DFT results

compound & space group & case & method & remark & result & experiment \\
\hline
Ge2P2S6 & Pc & holes & HSE06 + spin-orbit coupling & - & S (900 K, doping 1e+18 cm⁻³) 743 μV K⁻¹; S (900 K, doping 1e+19 cm⁻³) 545 μV K⁻¹; S (900 K, doping 1e+20 cm⁻³) 347 μV K⁻¹; S (900 K, doping 1e+21 cm⁻³) 154 μV K⁻¹ & - \\
ZrTiSe4 & - & sheet & HSE06 & - & EA 5.2 eV & - \\
CsVTe3 & C222_1 & - & PET-OMat-S (machine-learned potential) & - & bulk modulus K 13 GPa & - \\
Cu3AsO4 & P-43m & - & r2SCAN + spin-orbit coupling & The undoped crystal's own electrons and holes change the coefficient by 10 μV/K or more up to 10²¹ per cm³ at 300 K, up to 10²¹ at 600 K and up to 10²¹ at 900 K, and the second set's often at heavier doping and lower temperature too. Those values, of which some even have their sign reversed, hang on the overlap, and on giving electrons and holes the same relaxation time. r2SCAN can close a real gap. HSE06 gives these bands a gap of 0.36 eV & Seebeck coefficient at zero doping and 300 K with 1/τ(E) ∝ DOS(E) -145 μV K⁻¹; Seebeck coefficient at zero doping and 600 K with 1/τ(E) ∝ DOS(E) -113 μV K⁻¹; Seebeck coefficient at zero doping and 900 K with 1/τ(E) ∝ DOS(E) -91 μV K⁻¹ & - \\
CaIrGaAl & R3m & - & r²SCAN & - & in-plane ρλ product 12.37 10⁻¹⁶ Ω m²; c-axis resistivity scaling figure of merit (ρ0λ) 221.6 10⁻¹⁶ Ω m² & - \\
tricalcium divanadate (Ca3V2O8) & C2/m & - & r2SCAN+rVV10 & - & net magnetic moment μ 0.0 Bohr magnetons per atom & - \\
LuMn2Ge2 & I4/mmm & - & r²SCAN & - & theoretical band gap 0.0 eV & - \\
strontianite (strontium carbonate) & - & self-trapped hole & r²SCAN & - & self-trapping energy 0.79 eV; energy level above the valence band maximum 1.90 eV; distortion energy E_dist 1.11 eV; activation energy for hopping 0.25 eV & - \\
BBN (BaBi2Nb2O9) & Cmc2_1 & - & r2SCAN shifted to the HSE06 gap & - & refractive index along the a axis at 589 nm 2.32; b-axis refractive index at 589 nm 2.31; index of refraction for c-polarized light (589 nm) 2.31 & - \\
Tl2Ta2O7 & Fd-3m & - & r²SCAN & - & Tl 6s partial density of states at the Fermi level per eV per Tl atom 0.10; Tl 6p partial density of states at the Fermi level per eV per Tl atom 0.001; Ta 5d partial density of states at the Fermi level per eV per Ta atom 0.010; O 2p partial density of states at the Fermi level per eV per O atom 0.025 & - \\
alpha-aluminium hydride & - & at 5 gigapascals & LDA & - & theoretical band gap 2.5 eV & AlH3 (R-3c) at ambient pressure: optical gap 3.72 eV (powder, UV-vis diffuse reflectance absorption edge) \\
TmCo2B2C & I4/mmm & - & r²SCAN & - & EFG Vzz (Co) 3.79 ×10²¹ V/m²; Co quadrupolar asymmetry parameter ηQ 0.00; unsigned quadrupole coupling constant (QCC) of Co 38.5 MHz; highest Co NQR frequency 8.24 MHz; EFG Vzz (B) -1.14 ×10²¹ V/m²; B quadrupolar asymmetry parameter ηQ 0.00 & - \\